| crystal | symmetry | system | theory | remark | result | experiment |
|---|---|---|---|---|---|---|
| Mg2Pd5 | C2/c | - | r²SCAN | - | bulk modulus B_0 134 GPa | - |
| V3Ru4Ni | I4/mmm | - | r²SCAN+rVV10 | - | formation energy from the elements -0.25 eV per atom | - |
| Zr–Ta–Nb–Ge–O glass (10.7 at.% Zr, 8.5 at.% Ta, 8.2 at.% Nb, 3.1 at.% Ge and 69.5 at.% O) | - | - | r²SCAN+rVV10 | a learned potential made the glass; this method failed its lab check; its conductivities tend to be low | Allen–Feldman thermal conductivity κ_AF at 300 K 0.812 W/m-K; thermal diffusivity at 300 K 0.354 mm²/s | - |
| Cr2(PO4)3 | R-3 | - | HSE | - | size of the largest magnetic moment inside any chromium atomic sphere 1.69 μB | - |
| WNi14Zn | P4/mmm | - | r²SCAN | - | electric field gradient V_zz at W -4.86 ×10²¹ V/m²; W quadrupolar asymmetry parameter η_Q 0.00; electric field gradient V_zz at Zn -0.17 ×10²¹ V/m²; Zn quadrupolar asymmetry parameter η_Q 0.00; modulus of the zinc nuclear quadrupole coupling e²Qq/h 0.493 MHz; highest Zn NQR frequency 0.148 MHz | - |
| Sc2ZrPd5 | Pbam | - | r²SCAN | - | volume-normalised absorption cross-section of a small spherical particle in water over 400–700 nm 16 μm²/μm³; volume-normalised absorption cross-section of a small spherical particle in water over 700–1350 nm 6.2 μm²/μm³ | - |
| ZnFeGeO4 | P4122 | - | r²SCAN+U | - | convex hull distance ΔE_hull 22 meV per atom; density 5.81 g/cm3 | - |
| Ba2CuGa3Al4 | C222 | lead-on-gallium substitution (5-fold site), 1 of 9 replaced | HSE | - | substitution energy 0.47 eV | - |
| a-Al2Mg2O5/4H-SiC | - | - | r²SCAN with hybrid band edges | a learned potential made the glass | valence band offset (barrier for holes) 2.863 eV | - |
| MoFeAs | Pnma | - | r²SCAN | - | elastic stiffness constant C11 286 GPa; elastic stiffness constant C12 155 GPa; elastic stiffness constant C13 114 GPa; elastic stiffness constant C22 228 GPa; elastic stiffness constant C23 106 GPa; elastic stiffness constant C33 333 GPa | - |
| K2SrCdP2 | Pmc21 | - | r²SCAN+rVV10 | - | formation energy from the elements -0.74 eV per atom | - |
| NaLaSe2 | I41/amd | - | r²SCAN+rVV10 | - | magnetic moment 0.00 μB per atom | - |
| YGa2(10-11)/BiNbO4(010) | - | - | r²SCAN+rVV10 | this method failed a lab check: work of separation | work of interfacial separation 2.39 J/m² | - |
| Ba2Cu2O5 | Pna21 | - | r²SCAN | - | shortest Cu–O distance 1.81 Å; shortest Ba–O distance 2.57 Å | - |
| Sc4ZnS2 | Cmcm | - | the RPA on formation and cohesion (on r²SCAN's orbitals) | - | RPA atomization energy per atom 4.46 eV per atom; RPA formation energy -1.27 eV per atom | - |
| AgMg2InTe4 | I-42m | - | r²SCAN+rVV10, without spin-orbit coupling, averaged at 300 K, over all directions | - | average effective mass of holes 0.78 m0 | - |
| Rb3Ag2FeF9 | P-3m1 | - | HSE | - | theoretical E_gap 0.00 eV | - |
| Ti2MoZn | P4/mmm | - | r²SCAN | - | worst-axis resistivity scaling figure of merit ρ_0 × λ 11.7 ×10⁻¹⁶ Ω m² | - |
| Ca3Al2 | C2/c | - | r²SCAN | - | reflectivity at 450 nm 58 %; reflectivity at 550 nm 61 %; reflectivity at 633 nm 64 %; reflectivity at 650 nm 64 % | - |
| ScCuO2 | P-421m | - | r²SCAN | - | density 5.354 g/cm3; ⟨d_NN⟩ 2.046 Å; lattice parameter along the a axis 5.206 Å; cell parameter along the c axis 3.216 Å; avg. NN distance at the O site (5 neighbors) 2.125 Å | - |
| Pt2AuGe4 | R-3m | - | r²SCAN | - | average partial charge on platinum by Bader partitioning -0.91 e; average partial charge on gold by Bader partitioning -0.40 e; average partial charge on germanium by Bader partitioning 0.56 e | - |
| MgSi(BO3)2 | R-3 | at a temperature of 600 K | r²SCAN | - | lattice thermal conductivity 12 W/m-K; isotopically pure κ_ph 12 W/m-K; phonon thermal conductivity κ_ph in grains of size 100 nm 9.5 W/m-K; phonon thermal diffusivity 2.8 mm²/s; heat capacity at constant volume (C_v) 4.13 MJ/(m³ K); heat-capacity-weighted anharmonic phonon linewidth as a percentage of frequency 1.7 | - |
| Ti2CoRhSb2 | Pm | - | r²SCAN | - | number of 3d electrons per titanium atom in filled states 2.9; Ti 3d-band center vs. VBM (occupied states) -1.76 eV; number of 3d electrons per cobalt atom in filled states 8.1; Co 3d-band center vs. VBM (occupied states) -1.65 eV; number of 4d electrons per rhodium atom in filled states 8.4; Rh 4d-band center vs. VBM (occupied states) -3.01 eV | - |
| Ga2HfBr4Cl2 | C2/m | - | r²SCAN+rVV10 shifted to the HSE06 gap | - | refractive index at 589 nm normal to the ab plane 2.14; refractive index at 589 nm for light polarized along b 2.18; n (E ∥ a, λ = 589 nm) 2.26 | - |
| Tl3In2Cl2Br3 | Cm | biaxially strained by +2.4% in the (001) plane | MVS | - | theoretical E_gap 1.97 eV | - |
| TaCoRuSn | F-43m | 119Sn Mössbauer spectrum | r²SCAN | - | Sn Mössbauer shift δ (w.r.t. CaSnO3 or SnO2) 1.09 mm/s; ΔE_Q(Sn) 0.00 mm/s | - |
| glassy CoFeB (atomic ratio Co:Fe:B = 52:35:13) | - | - | r²SCAN | a learned potential made the glass | density 8.079 g/cm3; mean number of nearest neighbours 12.45; mean nearest-neighbour bond distance 2.475 Å; formation energy per atom (E_form) 0.032 eV per atom | - |
| Nd2(C2O4)3·6H2O (1-10) | P-1 | outermost layer H, subsurface half a plane of O2H2, H, H, half a plane of O, H, half a plane of O, NdOH (out of NdO2H2), O and CO2 | r²SCAN+rVV10 | 4f levels left out | average surface stress (f_xx + f_yy)/2 (positive in tension) 0.0 N/m | - |
| GaAl5P5Sb | P3m1 | cell parameters taken from GaAl5P5As | r²SCAN | doubtful: the gap is so narrow that the bands may be crossed or inverted | theoretical E_gap 0.02 eV | - |
| YAuGa6 | P4/mmm | - | r²SCAN | - | formation energy from the elements -0.34 eV per atom | - |
| SrPdPtGa2 | P4/nmm | - | r²SCAN | - | worst-axis resistivity scaling figure of merit ρ_0 × λ 33.8 ×10⁻¹⁶ Ω m² | - |
| orthorhombic MnFeP | Pnma | - | r²SCAN | - | μ_Mn 3.33 μB; μ_Fe 0.77 μB; μ_P -0.07 μB | ordered moment 2.6 μB (for Mn), ordered moment 0.5 μB (for Fe) |